Computed values

| Crystal | Symmetry | System | Theory | Remark | Result | experimental value |
|---|---|---|---|---|---|---|
| BaCaMnO4 | I4mm | - | vdW-DF | - | maximum local spin moment 2.462 μ_B | - |
| HNiOF | R3m | ↑↑↓↓ spin order | r²SCAN | - | maximum local spin moment 1.720 μ_B; total energy relative to the ferromagnetically initialised calculation -5.777 meV per Ni atom | - |
| AgCu2MnSe4 | I-42m | - | HISS | - | maximum local spin moment 3.899 μ_B | - |
| LaFeF6(0 0 1) surface | Fm-3m | 4.3-Å-thick slab | HSE | - | maximum local spin moment 4.146 μ_B | - |
| MgNi2O3 | Immm | - | r²SCAN | - | maximum local spin moment 1.676 μ_B | - |
| NiGa2S4 | I-4 | - | r2SCAN+rVV10 | - | maximum local spin moment 1.329 μ_B | - |
| CoNbO3 | R-3 | - | BLYP | not the ground state | maximum local spin moment 1.937 μ_B | - |
| Sr3Cr2O8 | R-3m | - | HSE | doubtful: differences from other cells or methods may come from unequal k-meshes, smearings or other settings | maximum local spin moment 1.044 μ_B | - |
| Na3ErCl6 | P21/c | - | MS0 | - | maximum local spin moment 2.912 μ_B | - |
| Ba2LaFeO6 | Fm-3m | - | r2SCAN+SOC | not the ground state | maximum local spin moment 2.629 μ_B; magnitude of the largest atomic orbital magnetic moment 0.003 μ_B | - |
| Na2Mn3Cl8 | R-3m | 120-degree spin ordering | AM05 | - | maximum local spin moment 4.466 μ_B; ΔE vs. the calculation with initially parallel spins -12.12 meV per Mn atom | - |
| Fe | Fm-3m | uniaxial ε_[111] = +1.5%, ε⊥ = 0 | GGA-PBEsol | doubtful | maximum local spin moment 0.449 μ_B; strain-induced change in total energy 4.094 meV/atom | unstrained Fe (fcc, Fm-3m): ordered moment 0.7 μB (for Fe, metastable fcc phase) |
| RbCo3O6 | - | film, in (010) orientation,, thickness: approx. 13 Å, indexing: ordered cell, substitution: Rh for outermost Co | N12 | - | maximum local spin moment 0.522 μ_B | - |
| TiAgF6 | P-1 | - | HISS | - | maximum local spin moment 0.766 μ_B | - |
| CsCoZrF7 | Cmcm | - | r²SCAN | - | maximum local spin moment 2.770 μ_B | - |
| KCdCrBr6 | P312 | (0001) biaxial strain, ε = +1% | DD-PBE0 | - | maximum local spin moment 3.053 μ_B | - |
| InFeIr2O7 | Imma | - | HSE | not the ground state; doubtful | maximum local spin moment 4.175 μ_B | - |
| CrFCl2 | Immm | - | HSE | - | maximum local spin moment 2.922 μ_B | - |
| RbCrS2O8 | P-3 | +1.2% shear, axes [0001] and [1-100] | HSE | - | maximum local spin moment 2.850 μ_B; strain-induced change in total energy 0.127 meV/atom; shearing stress 0.240 GPa | - |
| Li3CeSb2(10-10) surface | P-3m1 | 3.9-Å-thick slab | GGA-PBEsol | - | maximum local spin moment 0.710 μ_B | - |
| CuF2 | Cmce | - | HSE06+D3(BJ) | - | maximum local spin moment 0.841 μ_B | CuF2 (P21/c): ordered moment 0.75 μB (for Cu, at 1.9 K, by neutron diffraction, on a powder) |
| Ca2OsBiO6 | R-3 | -3% equibiaxial strain in (0001), other strain components zero | r²SCAN | - | maximum local spin moment 2.118 μ_B; median photon energy hν for optical transitions 5.057 eV; strain-induced change in total energy 32.85 meV/atom; mean biaxial stress (tension positive) -13.16 GPa | - |
| KNaPuCl6 | Cm | +3% equibiaxial strain in (001), other strain components zero | GGA-PBEsol | - | maximum local spin moment 4.281 μ_B; strain-induced change in total energy 1.298 meV/atom; mean biaxial stress (tension positive) 0.378 GPa | - |
| Cs2NaMnH6 | P-3m1 | - | LDA+SOC | - | maximum local spin moment 2.074 μ_B; magnitude of the largest atomic orbital magnetic moment 0.080 μ_B | - |